Calculated properties

[r²SCAN+U] UMoO5 (space group Pcca): cell volume per atom = 14.0 Å^3/atom [experiment: volume 13.80 Å³/atom (293 K, diffraction)]
[r²SCAN+rVV10] Cu2InGaTe4 (space group I-4): cell volume per atom = 28.3 Å^3/atom
[HSE06 hybrid DFT] Ta5WMn4 (space group P4/mmm), at 12 GPa: cell volume per atom = 14.1 Å^3/atom
[r²SCAN+rVV10] C6H6O8N4 (space group P2_1/c): cell volume per atom = 9.4 Å^3/atom
[r2SCAN meta-GGA] Y2Fe12P7 (space group P-6): cell volume per atom = 12.6 Å^3/atom
[DFT-LDA] SiAsS (space group P-1), +2.4% uniaxial strain along [100] (remark: doubtful: it relaxed to a cell whose proportions differ from the given one's by over 8%): cell volume per atom = 21.6 Å^3/atom
[r²SCAN+D3(BJ)] Sn3ZrS3Se5 (space group Cm): cell volume per atom = 25.0 Å^3/atom
[GGA-PBEsol] Ta3W2CN4 (space group P3m1): cell volume per atom = 10.5 Å^3/atom
[r²SCAN-L] B2 RhAl (space group Pm-3m), -2% biaxial strain in the (110) plane: cell volume per atom = 13.0 Å^3/atom
[r2SCAN meta-GGA] AgBi2CuO2Se2 (space group P-4m2): cell volume per atom = 18.2 Å^3/atom
[r2SCAN meta-GGA] Mn3Fe3Co2Pt2 (space group P4mm) (remark: doubtful): cell volume per atom = 13.1 Å^3/atom
[r²SCAN+U+rVV10] TiO2 (space group P-31m): cell volume per atom = 10.2 Å^3/atom [experiment: TiO2 (P42/mnm): volume 10.41 Å³/atom (diffraction)]
[r2SCAN meta-GGA] TbRu2P2 (space group I4/mmm): cell volume per atom = 15.6 Å^3/atom
[r2SCAN meta-GGA] Tm2Al3Si2 (space group C2/m): cell volume per atom = 18.3 Å^3/atom [experiment: volume 18.33 Å³/atom (diffraction)]
[r2SCAN meta-GGA] Al2H3F3 (space group R32): cell volume per atom = 9.7 Å^3/atom
[HSE06 hybrid DFT] α-quartz GeO2 (space group P3121): cell volume per atom = 14.0 Å^3/atom [experiment: volume 13.54 Å³/atom (298 K, diffraction)]
[MS-PBEl] Zr2RuPt3Si4 (space group P-4m2), at 15 GPa: cell volume per atom = 14.9 Å^3/atom
[PET-MAD-S 1.6 (machine-learned potential)] BaSrMgZnN (space group Pmmm), 3 + 3 superlattice: cell volume per atom = 25.9 Å^3/atom
[r²SCAN+D3(BJ)] ordered HfSe1.75Te0.25 (space group P3m1), -4.5% biaxial strain in the (0001) plane: cell volume per atom = 24.1 Å^3/atom
[r²SCAN+rVV10] La2Te3 (space group Pnma), no spin: cell volume per atom = 34.2 Å^3/atom
[r2SCAN meta-GGA] SrMg2Hg6 (space group Immm): cell volume per atom = 24.9 Å^3/atom
[r2SCAN meta-GGA] Ca2SnSbN (space group P4/mmm): cell volume per atom = 22.4 Å^3/atom
[r2SCAN meta-GGA] RbMnRhAs2 (space group I-4m2): cell volume per atom = 22.8 Å^3/atom
[r²SCAN+rVV10] Ra2ZnSb2 (space group Ibam): cell volume per atom = 38.0 Å^3/atom